Calculated properties

Formula & Symmetry & Case & Functional & Calculated band gap E$_g$ [eV] & expt. \\
\hline
sodium zinc phosphide NaZnP & Pnma & - & HSE06 & 2.0 & - \\
MgMoO$_4$ (magnesium molybdate) & Cmcm & - & HSE06 & 5.4 & MgMoO4 (C2/m): band gap = 4.97 eV (single crystal, optical absorption edge) \\
GaS (gallium(II) sulfide) & R-3m & ε_[1-100] = -3%, uniaxial & rev-vdW-DF2 & 1.4 & GaS (3-layer polytype, R-3m): band gap = 2.55 eV (film, room-temperature photoluminescence) \\
intermetallic Pd$_2$PtGa$_6$ & P-3m1 & - & r2SCAN & 0.0 & - \\
CsSbF$_6$ (cesium hexafluoroantimonate) & R-3 & - & HSE06 & 7.8 & - \\
BiSeI (bismuth selenoiodide) & Cmc2$_1$ & - & HSE06 & 2.1 & BiSeI (Pnma): optical gap = 1.28 eV (optical absorption) \\
NaNO2 & Imm2 & +0.75% shear strain between [010] and [100] & r2SCAN & 2.8 & unstrained NaNO2 (Imm2): optical gap = 3.22 eV (77 K, optical absorption onset) \\
AuNa$_{3}$Te$_{2}$ & R$\bar{3}$c & - & HSE06 & 2.8 & - \\
SnGeSi$_2$O$_8$ & Immm & - & r2SCAN & 3.3 & - \\
Li$_2$BaGeO$_4$ & P3$_1$21 & - & r2SCAN & 4.6 & - \\
Sc3AlO6 & Cm & - & PW91 & 4.2 & - \\
ordered Sc$_{0.5}$In$_{0.5}$N & I-42d & - & PBE0 & 3.7 & - \\